{"formula": "Ca6IrTe2", "sg": "P-62m, hexagonal", "xc": "r²SCAN+rVV10", "L* (CIELAB colour)": 68, "CIE 1976 a* coordinate": -6, "b* (CIELAB color)": 13, "CIELAB chroma C*": 15}
{"formula": "In2Ga5N7", "sg": "R3m, rhombohedral", "xc": "HSEsol", "computed minimum direct energy gap [eV]": 1.383, "hole conductivity effective mass (directional harmonic mean) [m_e]": 0.564}
{"formula": "ScAlPAs", "sg": "P3m1, trigonal", "xc": "EV93", "hole conductivity effective mass (directional harmonic mean) [m_e]": 0.443}
{"formula": "CsTl3Sn4S6", "sg": "P-1", "case": "(100) surface", "xc": "r²SCAN+rVV10", "E_surf [J/m²]": 0.29}
{"formula": "CsGa7", "sg": "R-3m", "xc": "DFT-r2SCAN", "Drude plasma frequency in the a direction [eV]": 3.1, "ħω_p,c [eV]": 0.98}
{"formula": "PbEu2SnTe4", "sg": "P4/mmm", "xc": "r²SCAN+rVV10", "magnetic moment [Bohr magnetons per atom]": 0.00}
{"formula": "GaNbF6", "sg": "R-3, rhombohedral", "xc": "DFT-r2SCAN", "cell volume per atom [Å^3/atom]": 17.6}
{"formula": "Ta8Ga", "sg": "I4/mmm, tetragonal", "xc": "PET-OMat-S (machine-learned potential)", "C44 [GPa]": 77.19, "Poisson's ratio νH in the Hill approximation": 0.374, "longitudinal acoustic velocity (polycrystalline average) [km/s]": 3.929, "transverse acoustic velocity vT in polycrystalline form [km/s]": 1.761, "θD from elastic constants [K]": 225.8}
{"formula": "CoPd5", "sg": "P-6m2, hexagonal", "case": "-0.8% biaxial strain in the (0001) plane", "xc": "vdW-DF", "electronic DOS in a window of about ±0.2 eV centered on the Fermi energy [states/eV per atom]": 1.412, "spin polarization near the Fermi level [%]": -32.95, "maximum local spin moment [μ_B]": 1.978}
{"formula": "Cr2Zn", "sg": "I4/mmm", "xc": "DFT-r2SCAN", "remark": "not the ground state; doubtful", "cell volume per atom [Å^3/atom]": 12.2}
{"formula": "AgInTeS", "sg": "Cc, monoclinic", "case": "sulfur-site vacancy, in the growth that favours it most", "xc": "r²SCAN+rVV10 with HSE06 band edges", "formation energy for EF in the middle of the band gap [eV]": 1.24}
{"formula": "C2H8Br2Si2", "sg": "Pbca, orthorhombic", "xc": "r²SCAN+rVV10", "Br quadrupolar coupling constant CQ (absolute value) [MHz]": 302, "highest-frequency Br NQR line [MHz]": 151}
{"formula": "C9H4FeN2O4", "sg": "P21/c, monoclinic", "case": "(10-3)-oriented surface, outermost layer O (out of ON), subsurface H, C (out of FeC2ON), half a layer of C4O2H2, FeCON (out of FeC2ON), C2OH, ON, C6H2, N (out of ON) and C2OH", "xc": "r²SCAN+rVV10", "offset of occupied surface levels above the VB edge [eV]": 0.18, "mean in-plane tensile surface stress [N/m]": 0.1}
{"formula": "Zr8NiPtAlGa", "sg": "P4", "case": "2 + 2 superlattice", "xc": "DFT-PBEsol", "formation energy from the elements [eV atom⁻¹]": -0.48}
{"formula": "ZnAs", "sg": "Pbca", "xc": "DFT-PBEsol", "cell parameter a [angstrom]": 5.634, "cell length b [angstrom]": 7.198, "c [angstrom]": 7.507, "experimental value": "a = 5.677, b = 7.28, c = 7.559 Å (X-ray diffraction, on the paper's own axes)"}
{"formula": "Sn4C5", "sg": "C2/m, monoclinic", "xc": "SevenNet-l3i5 (machine-learned potential)", "remark": "without LO-TO splitting", "highest Γ-point phonon frequency [cm⁻¹]": 652}